Computed values

Compound; Space group; Case; observed; Functional; Remark; Result
AsB; P6_3/mmc; two-dimensional structure, 4L; -; rev-vdW-DF2; doubtful; cleavage energy 0.37 J m-2
GeHfNi; F-43m; ε_biax = -2.4% in the (001) plane; -; DFT (PBEsol); -; "softest optical mode frequency at q = 0 (negative if unstable) 188.6 cm^-1; Tr(κL)/3 at 300 K 20.53 W/mK; κph(300 K) perpendicular to the c axis 21.47 W/mK; lattice thermal conductivity κL along c at 300 K 18.66 W/mK; directionally averaged lattice thermal conductivity at 300 K without isotope scattering 21.35 W/mK"
S3Zr; P2_1/m; -; formation enthalpy -619.8 kJ/mol (powder, assessed value from Chemical Thermodynamics of Zirconium); HSE06+D3; -; ΔHf -1.44 eV atom⁻¹
CoRuAl2; P4/mmm; 1 + 1 superlattice; -; r2SCAN meta-GGA; -; "ρph(300 K) in the ab plane 7.567 micro-ohm cm; ρph(300 K) along c 5.581 micro-ohm cm; dimensionless electron–phonon coupling λel-ph 0.205; 300 K electron mean free path 18.80 nm"